Computed values

Crystal & Symmetry & System & Method & Electron effective mass m* [m_0] & measured \\
\hline
RbCaUCl$_6$ & P-31c & - & r2SCAN+U & 11.00 & - \\
monazite-type lead chromate & - & - & r²SCAN & 1.10 & - \\
Li$_2$ScNpTe$_4$ & P2/m & - & r2SCAN+rVV10 & 0.44 & - \\
germanium tetrafluoride & C2/c & - & vdW-DF-cx & 0.91 & - \\
MgCu$_2$SiSTe$_3$ & Cm & - & PBEsol & 0.15 & - \\
Al(SO4)(OH)·3H2O & P-1 & - & r2SCAN+rVV10 & 0.52 & - \\
LiMoBr$_6$ & C2/m & - & r2SCAN+U+rVV10 & 1.10 & - \\
Mg$_2$HgCdSe$_4$ & P3m1 & - & r²SCAN & 0.12 & - \\
C$_2$N$_2$Se$_3$ & Pnma & at 1 GPa & rVV10 & 0.65 & - \\
NiInPaS$_3$ & Cmcm & - & r²SCAN & 7.40 & - \\
C$_2$H$_6$K$_3$O$_8$P & P-1 & - & r2SCAN+rVV10 & 0.86 & - \\
Ba$_8$As$_5$Cl & I-4 & - & r2SCAN+rVV10 & 0.63 & - \\
BaGeS$_3$ & C2/m & - & r2SCAN+rVV10 & 1.10 & - \\
SrCaCdS3 & C2/c & - & WC & 0.25 & - \\
Rb$_2$LiBiF$_6$ & Fm-3m & - & r²SCAN & 2.20 & - \\
Na4BaAs2 & R-3m & - & r²SCAN & 0.13 & - \\
C$_{10}$H$_{15}$NO & P2$_1$ & - & r2SCAN+rVV10 & 2.00 & - \\
LiSb$_3$O$_4$Cl$_2$ & Amm2 & - & vdW-DF3-opt2 & 0.56 & - \\
Cd$_2$GeS$_4$ & I-42m & - & r²SCAN & 0.24 & - \\
cesium selenite & P-3m1 & - & r²SCAN & 2.80 & - \\
In$_2$Ga$_2$AlP$_5$ & I-4m2 & - & HLE17 & 0.13 & - \\
zinc-blende cadmium selenide & - & +1.6% biaxial strain in the (110) plane & r²SCAN & 0.09 & CdSe (F-43m): electron mass 0.119 m_e (film, doped, 10.5 nm, 4.2 K, cyclotron resonance) \\
ordered GeSe$_{0.75}$Te$_{0.25}$ & Pm & - & rSCAN & 0.28 & - \\
TlNbOBr$_4$ & C2 & isolated sheet, 2 layers & rVV10 & 0.59 & - \\